When Ba4Hf3S10 (barium hafnium sulfide) (I4/mmm) is calculated with r2SCAN+rVV10 (remark: without LO-TO splitting), the highest phonon wavenumber at q = 0 (without LO–TO splitting) is 411 1/cm.
We ran PET-MAD-S 1.6 (machine-learned potential) on PbAg2GeS2Se2 (C2) (remark: without LO-TO splitting) and found that its highest phonon wavenumber at q = 0 (without LO–TO splitting) is 350 1/cm.
We ran r2SCAN+rVV10 on ZnBeTe2 (zinc beryllium telluride) (Pmc21) (remark: without LO-TO splitting) and found that its highest phonon wavenumber at q = 0 (without LO–TO splitting) is 470 1/cm.
When intermetallic TiTa2W8 (C2/m) is calculated with PBEsol (remark: without LO-TO splitting), the highest phonon wavenumber at q = 0 (without LO–TO splitting) is 298 1/cm.
When C5H9NO3S (P1) (under 1.5 GPa pressure) is calculated with PET-OMat-S+D3(BJ) (machine-learned potential) (remark: without LO-TO splitting), the highest phonon wavenumber at q = 0 (without LO–TO splitting) is 3347 1/cm. When C5H9NO3S (P1) at ambient pressure is measured, the highest zone-centre phonon is 3390 cm⁻¹ (FTIR).
We ran HSE06 on Pr2Te4O11 (C2/c) (remark: without LO-TO splitting) and found that its highest phonon wavenumber at q = 0 (without LO–TO splitting) is 813 1/cm.
We ran r2SCAN+rVV10 on NaLiTe (sodium lithium telluride) (Pnma) (remark: without LO-TO splitting) and found that its highest phonon wavenumber at q = 0 (without LO–TO splitting) is 335 1/cm.
We ran PBEsol on V2NiSi2 (vanadium nickel silicide) (C2/m) (remark: without LO-TO splitting) and found that its highest phonon wavenumber at q = 0 (without LO–TO splitting) is 498 1/cm.
When CaSiTeO6 (P-6c2) (uniaxial strain ε = +4.5% along [0001]) is calculated with r2SCAN+D3(BJ)-ATM (remark: without LO-TO splitting), the highest phonon wavenumber at q = 0 (without LO–TO splitting) is 827 1/cm.
We ran r2SCAN+rVV10 on P3N3Cl3F3 (Cmc21) (remark: without LO-TO splitting) and found that its highest phonon wavenumber at q = 0 (without LO–TO splitting) is 1244 1/cm.
When intermetallic Pd2Au3In2 (C2/m) is calculated with r2SCAN (remark: without LO-TO splitting), the highest phonon wavenumber at q = 0 (without LO–TO splitting) is 160 1/cm.
When copper indium ditelluride (CuInTe2) (R3m) is calculated with MACE-MPA-0 (machine-learned potential) (remark: without LO-TO splitting), the highest phonon wavenumber at q = 0 (without LO–TO splitting) is 178 1/cm.